DFT results

Within AM05, trigonal W2Mo4C5Si (P3m1) (remark: doubtful: it includes the strain energy of another functional's geometry) is found to have an E_form of -0.17 eV atom⁻¹.
monoclinic lead tin sulfide (Pb4SnS5) (C2/m) was studied in PBEsol, where its E_form equals -0.54 eV atom⁻¹.
Within r2SCAN, orthorhombic KLaTeO5 (Pnma) is found to have an E_form of -2.07 eV atom⁻¹.
orthorhombic neodymium iron oxide (NdFeO3) (Pnma) was studied in revPBE+D3, where its E_form equals -2.34 eV atom⁻¹. As measured, it has a formation enthalpy of -1358 kJ/mol (298.15 K, solid-state electrochemical cells and DSC).
cubic ordered CaSi0.5Ge0.5O3 (Fm-3m) (1 + 1 superlattice) was studied in AM05 (remark: doubtful: it includes the strain energy of another functional's geometry), where its E_form equals -2.57 eV atom⁻¹.
orthorhombic scandium tantalum sulfide (ScTa2S4) (Imm2) was studied in r2SCAN, where its E_form equals -1.48 eV atom⁻¹.
monoclinic calcium yttrium scandium selenide (Ca4YScSe6) (C2/m) was studied in PBEsol, where its E_form equals -1.93 eV atom⁻¹.
Within r2SCAN, tetragonal Ta6MoFe intermetallic (I4/mmm) is found to have an E_form of -0.05 eV atom⁻¹.
Within LDA, monoclinic lead germanide (PbGe5) (P21/m) (remark: doubtful: it includes the strain energy of another functional's geometry) is found to have an E_form of 0.14 eV atom⁻¹.
Within r2SCAN, Fe3Co2Rh3 (R-3m) is found to have an E_form of -0.15 eV atom⁻¹.
C14H7F4NO (P-1) was studied in r2SCAN+rVV10, where its E_form equals -0.33 eV atom⁻¹.
Within r2SCAN, YIrAl2 (Cmcm) is found to have an E_form of -0.93 eV atom⁻¹.
tetragonal CoNi3Pt12 intermetallic (P4/mmm) was studied in r2SCAN, where its E_form equals -0.10 eV atom⁻¹.
chalcopyrite ZnSnAs2 was studied in PET-OMAD-S (machine-learned potential), where its E_form equals -0.15 eV atom⁻¹. In experiments on it, the formation enthalpy is -58.6 kJ/mol.
Within r2SCAN, tetragonal ordered CaPd2Ge0.5Si1.5 (P-4m2) is found to have an E_form of -0.74 eV atom⁻¹.
Within r2SCAN, rhombohedral TlY(BO3)2 (R-3) is found to have an E_form of -2.53 eV atom⁻¹.
Within r2SCAN, monoclinic silver zinc fluoride (Ag2ZnF8) (P21/c) is found to have an E_form of -1.57 eV atom⁻¹.
Within r2SCAN, monoclinic In2BiSbTe4 (P2/m) is found to have an E_form of -0.24 eV atom⁻¹.
Within optB86b-vdW, Ca2Al3Ge (P-6m2) (remark: doubtful: it includes the strain energy of another functional's geometry) is found to have an E_form of -0.36 eV atom⁻¹.
tetragonal hafnium palladium telluride (HfPd6Te) (P4/mmm) was studied in r2SCAN, where its E_form equals -0.54 eV atom⁻¹.
Within HSE06+D3, hexagonal InGaO3 (P63/mmc) is found to have an E_form of -1.87 eV atom⁻¹.
monoclinic Sr4GeSI2 (P2/m) was studied in TM, where its E_form equals -1.53 eV atom⁻¹.
Within r2SCAN+U, monoclinic actinium copper cobalt oxide (Ac2CuCoO6) (C2/m) is found to have an E_form of -2.46 eV atom⁻¹.
Ti2Te (I4/mmm) was studied in PBEsol, where its E_form equals -0.49 eV atom⁻¹.
triclinic ordered KSe0.5S2.5 (P1) was studied in r2SCAN+rVV10, where its E_form equals -0.53 eV atom⁻¹.
Within r2SCAN+rVV10, orthorhombic sodium strontium indium bromide (NaSrInBr4) (Imma) is found to have an E_form of -1.68 eV atom⁻¹.
tetragonal niobium vanadium oxide (NbVO5) (I-4) was studied in r2SCAN, where its E_form equals -2.68 eV atom⁻¹.
monoclinic La6Bi3PSe2 (C2/m) was studied in PET-MAD-S 1.6 (machine-learned potential), where its E_form equals -1.71 eV atom⁻¹.
monoclinic strontium hafnium zirconium nitride (SrHf2ZrN4) (P2/m) was studied in r2SCAN, where its E_form equals -1.68 eV atom⁻¹.
tetragonal Au8In intermetallic (I4/mmm) was studied in r2SCAN, where its E_form equals -0.06 eV atom⁻¹.
trigonal GaAl2BP4 (P3m1) was studied in r2SCAN, where its E_form equals -0.41 eV atom⁻¹.
Within r2SCAN+U, triclinic MgMn5Cr(PO4)6 (P1) is found to have an E_form of -2.41 eV atom⁻¹.